Computed values

- NiLaO6At [P312], neutral O self-interstitial (O_i), supercell size: 27 atoms, reference: pure elements: r2SCAN+rVV10 (remark: doubtful: the cell isn't fully relaxed) formation energy 1.46 eV
- MoTeSe [R3m], 300 K: r2SCAN+rVV10 lattice thermal conductivity (a) 32 W/(m K), lattice thermal conductivity (b) 32 W/(m K), lattice thermal conductivity (c) 2.3 W/(m K)
- Bi2(SO4)3 [C2/c], (100) surface, ending in O over O: r2SCAN outer atoms move out from slab middle (O) -0.61 Å
- CrAlGe [Fdd2]: r2SCAN elastic constant (C11) 209 GPa, elastic constant (C12) 51.8 GPa, elastic constant (C13) 25.2 GPa, elastic constant (C22) 219 GPa, elastic constant (C23) 15.8 GPa, elastic constant (C33) 171 GPa
- Hf5Pt3 [P-4m2], +3% uniaxial strain along [001]: MS2 calculated band gap 0.00 eV
- Y2O2Te [I4/mmm], self-trapped electron: r2SCAN (remark: no self-trapped carrier was found) trapping energy 0.00 eV
- BiGaMg14 [Amm2]: r2SCAN elastic constant (C44) 18.9 GPa, elastic constant (C55) 14.8 GPa, elastic constant (C66) 13.3 GPa
- Zr8Hf7GeO32 [I-42m]: HSE06 density 8.09 g/cm³, energy above competing phases 44 meV/atom
- C6H11N3 [C2/c]: r2SCAN+rVV10 volume 8.1 Å³/atom [experimental value: volume = 8.64 Å³/atom (193 K, diffraction)]
- FeBa2Se3 [Pnma]: r2SCAN+rVV10 formation energy -1.73 eV/atom
- RbAg3F6 [Cmmm]: r2SCAN volume 16.8 Å³/atom
- Mg2SmH7 [P41212]: r2SCAN largest Pockels coefficient 0.69 pm/V, largest n3r 9.66 pm/V, largest n3r over the permittivity along the field 0.50 pm/V
- AlAuSr [P4/nmm]: r2SCAN resistivity times mean free path along worst axis 70.7 ×10⁻¹⁶ Ω m²
- MgIn9Bi2 [P4/mmm]: r2SCAN unscreened plasma energy of free electrons 6.54 eV, least unscreened plasma energy over polarisations 5.71 eV, lowest plasmon 11.20 eV, plasmonic quality −ε1/ε2 at 633 nm 1.6, sunlight absorbed by an opaque piece 15 %, daylight through a 10 nm film 13 %
- TiCd6O8 [Fm-3m]: DSH calculated band gap 2.36 eV
- ZnGaInO4 [P2/m], complex of an Al atom occupying a Zn lattice site and a Li atom occupying a Zn lattice site (Al_Zn–Li_Zn), ordered alloy: HSE06 transition level above valence band (+1/0) 0.21 eV, transition level below conduction band (+1/0) 2.77 eV